{"compound": "Sr2SnO4", "space_group": "P42/ncm", "system": "holes", "method": "r²SCAN + SOC", "remark": "The holes are so heavy that they may hop rather than move in bands, which the calculation assumes", "Seebeck coefficient α for a doping density of 1e+18/cm³ at 600 K [uV/K]": 817, "Seebeck coefficient α for a doping density of 1e+19/cm³ at 600 K [uV/K]": 618, "Seebeck coefficient α for a doping density of 1e+20/cm³ at 600 K [uV/K]": 420, "Seebeck coefficient α for a doping density of 1e+21/cm³ at 600 K [uV/K]": 226}
{"compound": "Li5Mn6O12", "space_group": "#1", "method": "r²SCAN+U", "enthalpy of formation [eV atom⁻¹]": -2.12}
{"compound": "Cs2ThCl8", "space_group": "C2/m", "method": "r²SCAN+rVV10", "5p-projected electron count per Cs site in the occupied bands": 6.0, "Cs 5p-band center vs. VBM (occupied states) [eV]": -6.19, "6d-projected electron count per Th site in the occupied bands": 2.0, "5f-projected electron count per Th site in the occupied bands": 0.6, "Th 5f-band center vs. VBM (occupied states) [eV]": -0.98, "3p-projected electron count per Cl site in the occupied bands": 5.4}
{"compound": "perovskite NGO", "method": "r²SCAN", "C44 [GPa]": 106, "C55 [GPa]": 78.8, "C66 [GPa]": 118}
{"compound": "C10H13N3O6", "space_group": "#1", "method": "r²SCAN+rVV10 shifted to the HSE06 gap", "energy at which direct absorption first reaches 1 per micrometre [eV]": 4.06, "calculated onset energy in excess of the band gap Eg [eV]": 0.13, "energy at which direct absorption first reaches 10 per micrometre [eV]": 4.38, "direct absorption coefficient at 589 nm [per μm]": 0.00, "maximum theoretical PV efficiency for a 0.5-micrometer-thick absorber (direct absorption only) [%]": 0.0}
{"compound": "LaY2Ag", "space_group": "#123", "method": "r²SCAN", "intraband plasma frequency [eV]": 3.30, "vF,rms [×10⁵ m/s]": 3.09, "product of resistivity and mean free path [×10⁻¹⁶ Ω m²]": 15.5, "smallest intraband plasma frequency [eV]": 2.53, "ωp,max [eV]": 3.62, "resistivity scaling figure of merit ρλ for the best axis [×10⁻¹⁶ Ω m²]": 13.5}
{"compound": "AgHfCl6", "space_group": "#12", "method": "r²SCAN+rVV10", "modulus of the Ag atomic spin moment with SO coupling [μ_B]": 0.36}
{"compound": "ScSi2TaO8", "space_group": "#82", "method": "PET-OMAD-S (machine-learned potential)", "lowest Γ-point phonon frequency excluding acoustic modes (imaginary reported as negative) [cm-1]": 194.3, "isotropic average of the lattice thermal conductivity tensor at room temperature [W m-1 K-1]": 10.21, "phonon thermal conductivity perpendicular to the c-axis at room temperature [W m-1 K-1]": 11.97, "κL along the c axis at room temperature [W m-1 K-1]": 6.701, "isotropic average of the lattice thermal conductivity tensor at room temperature in the absence of isotopic disorder [W m-1 K-1]": 10.23}
{"compound": "SrAl2Se4", "space_group": "#66", "system": "substitutional nitrogen impurity at the selenium site (N_Se), 8l site at (0.24, 0.92, 0)", "method": "HSE06", "remark": "further charges may be stable", "E(+1/−1) - E_VBM [eV]": 0.82, "E_CBM - E(+1/−1) [eV]": 3.28}
{"compound": "amorphous Sb27Ge7Te66", "method": "r²SCAN+rVV10", "remark": "a learned potential made the glass; this method failed its lab check; its conductivities tend to be low", "κAF(300 K) [W m-1 K-1]": 0.154, "thermal diffusivity α at room temperature [mm²/s]": 0.133}
{"compound": "silver(I) iodide (AgI)", "space_group": "#67", "method": "rVV10", "volume [Å³/atom]": 34.9, "observed": "AgI (P6mm): volume = 34.45 Å³/atom (diffraction)"}
{"compound": "Rb2KNpS4", "space_group": "#10", "method": "r²SCAN+rVV10", "hole effective mass along the b axis [m₀]": 1.2, "hole effective mass along [101] [m₀]": 47}
{"compound": "1L-WS2 supported on Pt(100)", "method": "r²SCAN+rVV10 with HSE06 band edges", "remark": "this method failed a lab check: a barrier's change between two contacts, against spectra", "Schottky barrier height for electrons [eV]": 1.05, "Schottky barrier height for holes [eV]": 1.02}
{"compound": "KYbO2", "space_group": "P63/mmc", "method": "r²SCAN", "CBM effective mass [m₀]": 15.00}
{"compound": "tetradymite (Bi2Te2S)", "system": "sulfur vacancy hopping, ion charge: -2, path: the easiest", "method": "r²SCAN+rVV10 on a learned potential's paths", "diffusion energy barrier [eV]": 1.50}
{"compound": "FePd4Au5", "space_group": "C2/m", "method": "r²SCAN", "intraband plasma frequency [eV]": 5.35, "vF,rms [×10⁵ m/s]": 5.69, "product of resistivity and mean free path [×10⁻¹⁶ Ω m²]": 11.3, "smallest intraband plasma frequency [eV]": 4.63, "ωp,max [eV]": 6.27, "resistivity scaling figure of merit ρλ for the best axis [×10⁻¹⁶ Ω m²]": 7.41}
{"compound": "barium fluoride (BaF2)", "space_group": "#129", "system": "-1% axial strain in the [110] direction", "method": "DD-r²SCANH+SOC", "calculated band gap Eg [eV]": 11.25, "observed": "unstrained BaF2 (phase not stated): band gap = 10.75 eV (4.2 K, direct, from n = 1, 2 exciton series extrapolation, exciton series in ε2)"}
{"compound": "Ag2BaS2(0001) deposited on GeSb2Te4(0001)", "method": "r²SCAN+rVV10", "W_sep [J m-2]": 0.558, "minimum interfacial distance [Å]": 2.83, "dipole potential step across the interface [eV]": 0.441}
{"compound": "SrPdO3", "space_group": "#182", "method": "r²SCAN", "lowest Γ-point phonon frequency excluding acoustic modes (imaginary reported as negative) [cm-1]": 38.69, "average electronic part of the relative permittivity": 4.813, "orientationally averaged refractive index in the long-wavelength limit": 2.194, "linear birefringence (e-ray index minus o-ray index)": 0.709}
{"compound": "orthorhombic tungsten telluride", "method": "AM05", "remark": "it relaxed far from the starting structure", "net magnetic moment μ [μ_B/atom]": 0.00}
{"compound": "KCaBeF5", "space_group": "#15", "method": "r²SCAN", "distance between the nearest beryllium and fluorine atoms [Å]": 1.57, "distance between the nearest calcium and fluorine atoms [Å]": 2.14, "distance between the nearest potassium and fluorine atoms [Å]": 2.45}
{"compound": "Na2HgSI2", "space_group": "#63", "method": "r²SCAN+rVV10", "convex hull distance ΔE_hull [meV/atom]": 23, "energy of cohesion [eV atom⁻¹]": 2.54, "density [g/cm^3]": 4.70, "formation enthalpy with spin-orbit coupling [eV atom⁻¹]": -1.033}
{"compound": "Ba2Cu2FeF12", "space_group": "#2", "method": "PBEsol+U", "static εr": 11.9}
{"compound": "Cu4Al3", "space_group": "#63", "method": "r²SCAN", "enthalpy of formation [eV atom⁻¹]": -0.23}
{"compound": "LiAg5Br8", "space_group": "#82", "method": "r²SCAN+rVV10", "4d-projected local density of states at the Fermi level per eV per silver atom": 0.57, "4p-projected local density of states at the Fermi level per eV per bromine atom": 0.68}
{"compound": "Rb2CaPbF6", "space_group": "Fm-3m", "method": "r²SCAN shifted to the HSE06 gap", "energy at which direct absorption first reaches 10 per micrometre [eV]": 6.38, "direct absorption coefficient at 589 nm [per μm]": 0.00, "maximum theoretical PV efficiency for a 0.5-micrometer-thick absorber (direct absorption only) [%]": 0.0}
{"compound": "double perovskite barium indium niobate", "method": "G0W0@r²SCAN", "calculated difference between the direct and fundamental G0W0 band gaps without excitonic effects [eV]": 0.06}
{"compound": "Ti2NbIn", "space_group": "#225", "system": "substitutional zinc impurity at the indium site (Zn_In), 1 out of 8", "method": "HSE06", "D(E) averaged from about 0.4 eV below to about 0.4 eV above EF [states/eV per atom]": 0.732}
{"compound": "RuIn3", "space_group": "#136", "system": "valence-band holes", "method": "HSE06 + SOC", "Seebeck coefficient α for a doping density of 1e+18/cm³ at 600 K [uV/K]": 487, "Seebeck coefficient α for a doping density of 1e+19/cm³ at 600 K [uV/K]": 392, "Seebeck coefficient α for a doping density of 1e+20/cm³ at 600 K [uV/K]": 209, "Seebeck coefficient α for a doping density of 1e+21/cm³ at 600 K [uV/K]": 92}
{"compound": "Tl2Mn2SbSe6", "space_group": "C2/m", "method": "r²SCAN+rVV10", "6s-projected electron count per Tl site in the occupied bands": 1.8, "DOS-weighted average of E − EF over occupied Tl 6s states [eV]": -5.04, "6p-projected electron count per Tl site in the occupied bands": 1.1, "3d-projected electron count per Mn site in the occupied bands": 5.3, "DOS-weighted average of E − EF over occupied Mn 3d states [eV]": -3.42, "5s-projected electron count per Sb site in the occupied bands": 1.8}
{"compound": "ZrRuH3", "space_group": "Cmcm", "method": "r²SCAN+rVV10", "surface energy for the energetically favored orientation and termination [J m-2]": 1.04}
{"compound": "GeIBr", "space_group": "#156", "method": "HSE06+D3", "calculated band gap Eg [eV]": 2.75}